Computed values

Task: estimate the PBEsol result for GeSb (Fm-3m, cubic) (wavelength: 532, thickness: 10).
Answer: minimum ħω_p over polarizations 11.09 eV, width of the transparency window above the lowest plasmon 0.00 eV, R(532 nm) 92 %, −ε1/ε2 at 532 nm 4.33, lightness index L* 97 and color coordinate a* 0.00

Task: estimate the r2SCAN result for ScZrAs2 (P4/mmm, tetragonal).
Answer: modulus of rigidity (G) 68 GPa and elastic modulus 170 GPa

Task: estimate the r2SCAN+rVV10 result for Rb2PbCl4 (I4/mmm, tetragonal).
Answer: magnetization M 0.00 μ_B/atom

Q: What does r2SCAN+rVV10 give for Na2LiInAs2 (Ibam)?
A: The average volume per atom is 22.5 A^3/atom.

Task: estimate the PBE+D3(BJ) result for Cd4Hg2SSe5 (P3m1, trigonal) ((11-20) plane strained biaxially by +0.8%).
Answer: calculated band gap 0.00 eV

Task: estimate the r2SCAN+rVV10 result for LaAg2In (Fm-3m, cubic).
Answer: ΔEf -0.40 eV/atom

Q: What does rev-vdW-DF2 give for Ba4TlN2 (R-3m, rhombohedral)?
A: The average volume per atom is 32.4 A^3/atom.

Q: What does r2SCAN give for CoAl5 (P2/m, monoclinic)?
A: The mean density of states in a window of roughly ±0.2 eV centred on EF is 0.325 states/eV per atom, the G_Hill is 70.77 GPa, the aggregate Young's modulus Y (VRH) is 177.2 GPa, the Drude ħω_p (rms average over x, y and z) is 5.184 eV, the orientationally averaged ρλ figure of merit is 14.66 10⁻¹⁶ Ω m² and the Poisson's ratio from the Hill-averaged bulk and shear moduli is 0.252.

Q: What does r2SCAN give for HfN (P6_3/mmc, hexagonal)?
A: The average volume per atom is 11.6 A^3/atom.
Experiment gives HfN (Fm-3m) a volume of 11.53 Å³/atom (diffraction).

Task: estimate the an optimally tuned hybrid with spin-orbit coupling result for TlGaSn2Se6 (P1, triclinic).
Answer: calculated band gap 2.76 eV
As measured, TlGaSn2Se6 (trigonal, R3) has a band gap of 1.86 eV.

Q: What does HSE06 give for TlCaF3 (R-3, rhombohedral)?
A: The calculated Eg^dir is 5.73 eV, the theoretical density is 4.75 g/cm³ and the formation energy with respect to competing phases is 47 meV/atom.

Task: estimate the vdW-DF-cx result for a two-dimensional (2D) nanosheet of BAs (P6_3/mmc, hexagonal) (1-layer-thick film).
Answer: cleaving energy 0.35 J/m²

Q: What does r2SCAN give for Li2Mn3O4 (P-4, tetragonal)?
A: The ΔEf is -1.84 eV/atom.

Task: estimate the r2SCAN+U result for BeCrO4 (F-43m).
Answer: average volume per atom 17.5 A^3/atom

Task: estimate the CHGNet 0.3.0 (machine-learned potential) result for Be (P6_3/mmc, hexagonal) (remark: without LO-TO splitting).
Answer: highest-frequency Γ mode without LO–TO splitting 527 cm⁻¹

Task: estimate the r2SCAN result for RuRh3 (Pm-3m).
Answer: mean density of states in a window of roughly ±0.4 eV centred on EF 1.217 states/eV per atom and mixing enthalpy (reference states: Rh and Ru, both in space group Fm-3m) 9.797 meV/atom

Task: estimate the r2SCAN+rVV10 result for Cs3(OH)3·2H2O (Cm).
Answer: theoretical density 3.86 g/cm³, formation energy with respect to competing phases 15 meV/atom and cohesive energy 3.55 eV/atom

Task: estimate the r2SCAN+rVV10 result for K2ZnSn (Cmcm, orthorhombic).
Answer: theoretical density 3.15 g/cm³, formation energy with respect to competing phases -12 meV/atom and cohesive energy 1.99 eV/atom

Q: What does r2SCAN give for Cs2Pb2O5 (C2/m, monoclinic)?
A: The first-stage gravimetric O2 release capacity is 1.4 %.

Q: What does HSE06 under pressure (with r2SCAN's cells and pressures) give for Ca2HgAs2 (I4/mmm, tetragonal)?
A: The dE_g/d(ln V) (HSE06) is 4.13 eV and the dE_g/d ln V of the lowest direct gap (HSE06) is -0.55 eV.

Task: estimate the r2SCAN result for As2Te2Se (R-3m, rhombohedral) (temperature: 600, doping: 20).
Answer: two-signed thermopower at 600 K 70 μV K⁻¹

Task: estimate the PBEsol result for PtCu (P-6m2, hexagonal) (in the AlCu lattice).
Answer: basal-plane resistivity due to electron-phonon scattering at 300 K 4.047 μΩ-cm, ρph(300 K) along c 11.07 μΩ-cm, electron-phonon coupling constant λ 0.185 and electron mean free path at 300 K 17.82 nm

Task: estimate the G0W0 with the Bethe-Salpeter equation (from r2SCAN) result for Ba2YAgO5 (P4/mmm, tetragonal) (remark: estimated for the indirect exciton, with the direct one at 2.80 eV).
Answer: calculated optical gap E_opt from G_0W_0 plus the Bethe-Salpeter equation 2.66 eV

Q: What does PBE give for zinc-blende CdTe (F-43m, cubic) ((001) plane strained biaxially by +3%)?
A: The average volume per atom is 37.0 A^3/atom.
Experimentally, unstrained CdTe (F-43m) has a volume of 34.01 Å³/atom (diffraction).

Q: What does PBEsol give for beta1-Cu3Al (Fm-3m, cubic) ((001) plane strained biaxially by +2.4%) (remark: without LO-TO splitting)?
A: The highest-frequency Γ mode without LO–TO splitting is 296 cm⁻¹.

Task: estimate the PBE result for MgCu2-type ZrW2.
Answer: mean density of states in a window of roughly ±0.2 eV centred on EF 0.445 states/eV per atom

Q: What does r2SCAN give for KRh2P2 (I4/mmm, tetragonal)?
A: The r2SCAN resistivity of a square wire of width 8 nm at 300 K is 27.0 μΩ-cm.

Task: estimate the r2SCAN+rVV10 result for YSe2S (Cmcm, orthorhombic).
Answer: theoretical density 5.29 g/cm³, cohesive energy 4.69 eV/atom and density of states at the Fermi level 0.145 per eV per atom

Q: What does r2SCAN give for Pt2Ga3 (P-3m1, trigonal)?
A: The theoretical density is 12.17 g/cm³, the formation energy with respect to competing phases is 20 meV/atom, the cohesive energy is 4.62 eV/atom and the density of states at the Fermi level is 0.25 per eV per atom.

Task: estimate the r2SCAN result for CsCl-type YIn.
Answer: ΔEf -0.60 eV/atom

Q: What does r2SCAN+rVV10 give for tetragonal LaBiOS2?
A: The theoretical density is 6.26 g/cm³, the formation energy with respect to competing phases is -5 meV/atom and the cohesive energy is 5.14 eV/atom.

Q: What does HSE06 give for rock-salt RbF (Fm-3m)?
A: The calculated Eg^dir is 7.78 eV.
As measured, RbF (Fm-3m) has a band gap of 10.3 eV (NaCl structure).